Calculated properties

| Formula | Space group | Case | Functional | Result | lab value |
|---|---|---|---|---|---|
| SnGdN | P4/nmm | at a pressure of 2 GPa | DFT (r2SCAN) | volume per atom 21.5 Å^3/atom | - |
| Cs2RbUCl6 | Pmmn | - | r²SCAN+U | ΔE_hull 29 meV/atom; crystallographic density Dx 3.24 g cm⁻³ | - |
| Rb2NaCmBr6 | Fm-3m | - | r²SCAN+rVV10 | highest nuclear quadrupole resonance frequency of bromine 21.3 MHz | - |
| Sb8Se3S9 | P-1 | electrons | hybrid DFT (HSE06) | S (600 K, doping 1e+18 cm⁻³) -592 μV K⁻¹; S (600 K, doping 1e+19 cm⁻³) -394 μV K⁻¹; S (600 K, doping 1e+20 cm⁻³) -198 μV K⁻¹; S (600 K, doping 1e+21 cm⁻³) -36 μV K⁻¹ | - |
| TiYbF6 | P-1 | - | r²SCAN+U | total magnetic moment per atom 0.00 μ_B/atom | - |
| GaGeO3 | P-31m | - | MS2 | calculated bandgap 2.72 eV | - |
| Rh2CaP2 | I4/mmm | - | DFT (r2SCAN) | Ca-projected mean phonon frequency 197 cm^-1; Rh-projected mean phonon frequency 149 cm^-1; P-projected mean phonon frequency 284 cm^-1 | - |
| Ga2BiSe4 | P4/nnc | temperature: 600 K | r²SCAN+rVV10 | κ_lat (a axis) 1.1 W m⁻¹ K⁻¹; κL along b 1.1 W m⁻¹ K⁻¹; lattice thermal conductivity along the c axis 2.4 W m⁻¹ K⁻¹ | - |
| P31c Si3N4(10-10) on Fd-3m MgAl2O4(110) | - | - | r²SCAN+rVV10 | interface separation energy 3.03 J/m²; shortest distance across the interface 1.64 angstrom; interfacial dipole 2.46 eV | - |
| rhombohedral perovskite LAO | - | - | hybrid DFT (HSE06) | lattice thermal conductivity along the a axis at room temperature from the Boltzmann transport equation with HSE06 8.06 W m⁻¹ K⁻¹; lattice thermal conductivity κb at room temperature from HSE06 BTE calculations 8.06 W m⁻¹ K⁻¹; lattice thermal conductivity along the c axis at room temperature (BTE, HSE06) 10.73 W m⁻¹ K⁻¹; phonon mean free path at 50% cumulative lattice thermal conductivity at room temperature (BTE, HSE06) 3.8 nm; directionally averaged lattice thermal conductivity κL of the isotopically pure crystal at room temperature from the HSE06 phonon BTE 8.96 W m⁻¹ K⁻¹; 4ph share of the total scattering rate of heat-carrying phonons at room temperature (HSE06 phonon BTE) 9.9 % | thermal conductivity = 0.32 W/(cm K) (single crystal, substrate at superconducting YBCO bolometer operating temperature), thermal conductivity = 11.5 W/(m K) (295 K, dc heated bar) |
| K5HF4 | R-3m | - | DFT (r2SCAN) | conduction-band effective mass 0.56 mₑ | - |
| C10H14MnO9 | P-1 | - | r²SCAN+rVV10 | per-atom electron population of the occupied O(2p) states 4.7; oxygen 2p band centre (filled states only, valence band top at zero) -5.61 eV | - |
| Ce3O3S2 | Pnma | - | DFT (r2SCAN) | volume per atom 18.5 Å^3/atom | - |
| copper(III) oxide (Cu2O3) | Fdd2 | - | DFT (r2SCAN) | rms displacement of Cu along the a axis at 298 K 0.063 angstrom; r.m.s. amplitude of vibration of copper parallel to the b axis at 298 K 0.061 angstrom; rms displacement of Cu along c at 298 K 0.080 angstrom; rms displacement of O along the a axis at 298 K 0.074 angstrom; r.m.s. amplitude of vibration of oxygen parallel to the b axis at 298 K 0.078 angstrom; rms displacement of O along c at 298 K 0.087 angstrom | - |
| CdAg2TiS4 | I-4 | - | MACE-MPA-0 (machine-learned potential) | VRH shear modulus G 13.29 GPa; isotropic Young's modulus in the Voigt–Reuss–Hill (VRH) scheme 36.39 GPa; elastic constant C11 55.60 GPa; elastic constant C12 40.05 GPa; elastic constant C13 42.37 GPa; elastic constant C33 57.53 GPa | - |
| Hg5MgS3Te3 | P3m1 | - | MACE-MPA-0 (machine-learned potential) | lowest zone-centre optic mode frequency (negative when imaginary) 16.64 cm^-1 | - |
| InCdRbCl6 | P312 | neutral chlorine vacancy (V_Cl), 27-atom simulation cell | DFT (PBEsol) | total magnetization of the cell 1 μB; highest spin magnetic moment among all atomic sites 0.292 μB | - |
| Ba3CaSi2 | Ibam | - | DFT (r2SCAN) | rms displacement of Ba along the a axis at 298 K 0.148 angstrom; r.m.s. amplitude of vibration of barium parallel to the b axis at 298 K 0.128 angstrom; rms displacement of Ba along c at 298 K 0.161 angstrom; rms displacement of Ca along the a axis at 298 K 0.120 angstrom; r.m.s. amplitude of vibration of calcium parallel to the b axis at 298 K 0.122 angstrom; rms displacement of Ca along c at 298 K 0.113 angstrom | - |
| UCsSe2F | P21/m | - | r²SCAN+rVV10 | ΔE_hull 0.0 meV/atom; cohesive energy of the solid 4.84 eV per atom; crystallographic density Dx 5.72 g cm⁻³; formation energy E_f calculated with spin–orbit coupling (SOC) -2.234 eV per atom | - |
| Ga4V2Er | I4/mmm | - | DFT (r2SCAN) | Er 5d projected DOS at the Fermi level (states/eV per Er atom) 0.83; V 3d projected DOS at the Fermi level (states/eV per V atom) 0.77; Ga 4s projected DOS at the Fermi level (states/eV per Ga atom) 0.025; Ga 4p projected DOS at the Fermi level (states/eV per Ga atom) 0.19 | - |
| Al5P3S3 | Pmm2 | holes | HSE06 with spin–orbit coupling | S (900 K, doping 1e+18 cm⁻³) 714 μV K⁻¹; S (900 K, doping 1e+19 cm⁻³) 515 μV K⁻¹; S (900 K, doping 1e+20 cm⁻³) 316 μV K⁻¹; S (900 K, doping 1e+21 cm⁻³) 116 μV K⁻¹ | - |
| ZnCo2C | R3m | - | DFT (r2SCAN) | optical reflectivity R at 450 nm 43 %; optical reflectivity R at 550 nm 50 %; optical reflectivity R at 633 nm 49 %; optical reflectivity R at 650 nm 49 % | - |
| Ta4AlGe | I422 | - | DFT (r2SCAN) | elastic stiffness C11 313 GPa; elastic stiffness C12 170 GPa; elastic stiffness C13 130 GPa; elastic stiffness C33 347 GPa; elastic stiffness C44 149 GPa; elastic stiffness C66 126 GPa | - |
| zirconium dioxide (ZrO2) | Pnma | - | DFT (r2SCAN) | electron DOS mass mde 1.2 mₑ; effective density of states for electrons at room temperature 3.2e+19 cm⁻³; ΔE to next CB 0.27 eV; valence-band hole effective mass 1.7 mₑ; mh* (DOS) 2.8 mₑ; effective density of states in the valence band at room temperature 1.1e+20 cm⁻³ | - |